Al1 O6 Sc3 in R-3 by r2SCAN => Pugh's ductility index (B/G) 2.03, longitudinal sound velocity 9.07 km/s, v_t 4.94 km/s, average sound speed v_avg 5.51 km/s, Debye characteristic temperature 739 K, theoretical minimum κ_L 2.1 W m-1 K-1
Co3 Mn3 Ni2 in Immm by PBEsol+DMFT => largest persistent d-electron local moment in the paramagnet 3.140 μ_B, max. instantaneous d moment 3.398 μ_B
CsRbAg2HfSe4 in P2 by r²SCAN+rVV10 => magnitude of the Rb quadrupole coupling constant 7.71 MHz, highest-frequency Rb NQR line 4.16 MHz, V_zz at the Hf nucleus -2.12 ×10²¹ V/m², electric field gradient asymmetry η at the hafnium nucleus 0.09, magnitude of the Hf quadrupole coupling constant 173 MHz, highest-frequency Hf NQR line 37.0 MHz
C6H18N8O6S2 in P-1 by r²SCAN+rVV10 => m* of holes at 7° from the c-axis 9.8 m_e, hole mass 7° off the bc-plane normal 30 m_e
La1 O4 Sc1 Sr1 in Cmc21 by r2SCAN => largest purely electronic Pockels coefficient r_el 0.34 pm/V
Hf1 Ni2 Pt1 in P4/mmm by r2SCAN => calculated E_g^SOC 0.00 eV
pyrite-type MgTe2 in Pa-3 by HSE06 => calculated direct gap E_g^dir 1.87 eV, calculated E_g^SOC 1.76 eV
MgZr2In3 in Cmmm by r2SCAN => nearest-neighbour In–In distance 3.04 Å, distance between the nearest zirconium and indium atoms 3.07 Å, distance between the nearest magnesium and indium atoms 3.08 Å
As1 Cu1 V1 in P4/nmm by HSE06 => cell volume per atom 14.1 Å3/atom
Fe2MoAl in P4/mmm by r2SCAN => cell volume per atom 13.2 Å3/atom
Cd1 S1 Se1 Zn1 in R3m by r2SCAN => ⟨ħω_LO⟩ 32 meV
Hg1 Pb7 Te8 in Pmmm by r2SCAN (remark: doubtful: the gap is so narrow that the bands may be inverted) => electron band mass 0.22 m_e
Cd3 Tb1 in P63/mmc by r2SCAN => plasma energy ħω_p 4.30 eV, root-mean-square Fermi velocity 5.88 ×10⁵ m/s, ρ_0 × λ 16.7 ×10⁻¹⁶ Ω m², lowest Drude plasma frequency 4.19 eV, maximum plasma frequency 4.52 eV, resistivity–mean free path product along the best axis 14.8 ×10⁻¹⁶ Ω m²
Fe2 O15 P5 in Pc by r²SCAN+U => calculated volume deformation potential of the minimum direct band gap 0.81 eV, d ln μ/d ln V of the magnetic moment μ 0.03, bulk modulus −V(∂P/∂V) 68.3 GPa
Bi2 Ga1 Ni1 O6 in R3 by HSE06 => calculated band-gap energy 1.03 eV
LaOBr on SnS2 by r²SCAN+rVV10 => interlayer binding energy 10.8 meV/Å², interlayer separation 3.44 Å, interface dipole (ID) -0.0453 eV
Al4 Ta1 Ti2 in I4/mmm by PBEsol => frequency of the lowest Γ-point optical mode (negative values denote imaginary frequencies) 94.59 cm-1, e-ph resistivity at 300 K (I ∥ ab) 62.01 micro-ohm cm, c-axis electron-phonon resistivity at 300 K 21.00 micro-ohm cm, electron-phonon interaction constant lambda 0.315, electron mean free path at 300 K 5.164 nm
anti-CdCl2-type Cs2O by r²SCAN with spin–orbit coupling => intrinsic S at 900 K -793 uV/K
Mg3 Mo1 N4 in Fmm2 by r2SCAN => bulk elastic modulus 129 GPa
FeNi in P63/mmc by r2SCAN => μ_Fe 2.90 μ_B, μ_Ni 0.81 μ_B [experimental value: Fe0.5Ni0.5 (alloy, Fm-3m): ordered moment = 0.78 μB (single crystal, for Ni, 300 K, disordered, neutron scattering); FeNi (alloy, Fm-3m): ordered moment = 2.6 μB (for Fe, neutron diffuse scattering)]
CaAgAu2 in Cmcm by r2SCAN => σ_abs/V for a small spherical nanoparticle in water at λ = 400–700 nm 37 μm²/μm³, σ_abs/V for a small spherical nanoparticle in water at λ = 700–1350 nm 3.6 μm²/μm³
Sb3 Tl3 Y10 in P-62m by r²SCAN+rVV10 (remark: the magnetic order is undecided) => maximum on-site magnetic moment 0.12 μ_B, μ_0M_s 0.04 T, abs(P(E_F)) 11 %, E(lowest non-FM order) − E(FM) 0.0 meV per magnetic atom
Ag1 Te5 Y6 in C2/m by r²SCAN+rVV10 => avg. Bader charge (Ag) -2.37 e, avg. Bader charge (Y) 1.67 e, avg. Bader charge (Te) -1.52 e
Cd3I5Cl in P31m by HSE06 => calculated direct gap E_g^dir 3.51 eV, calculated E_g^SOC 3.05 eV
ZrNBr/HfSeS bilayer by r²SCAN+rVV10 => interlayer binding energy 13.5 meV/Å², interlayer separation 3.42 Å, interface dipole (ID) -0.0689 eV
Nb1 Pt1 S6 Sn1 in P3m1, P = 1 GPa by TM => electronic density of states near the Fermi level (within about 0.2 eV) 0.267 states/eV per atom
Mg1 Ni2 Si1 in Pnma by r2SCAN => magnitude of the Ni quadrupole coupling constant 7.82 MHz, highest-frequency Ni NQR line 3.96 MHz, V_zz at the Si nucleus 2.90 ×10²¹ V/m², electric field gradient asymmetry η at the silicon nucleus 0.09
Cu3 La1 Pd2 in P6/mmm by r2SCAN => nearest-neighbour Cu–Cu distance 2.59 Å, distance between the nearest palladium and copper atoms 2.61 Å, distance between the nearest lanthanum and palladium atoms 2.99 Å
Al2 Ge1 Mg1 N4 in I-42m by r2SCAN => low-frequency dielectric constant 8.3
Mo3 Ru1 in Pm-3n by r2SCAN => interband contribution to ε_2 at 0.5 eV 190, interband contribution to ε_2 at 0.75 eV 123, interband contribution to ε_2 at 1 eV 66, interband contribution to ε_2 at 1.25 eV 51, interband contribution to ε_2 at 1.5 eV 48, interband contribution to ε_2 at 2 eV 37
Al10 Mg1 O16 in R3m by HSE06 => calculated band-gap energy 6.59 eV
Au2 Sr1 Zn2 in I4/mmm by r2SCAN => distance between the nearest gold and zinc atoms 2.62 Å, distance between the nearest strontium and gold atoms 3.33 Å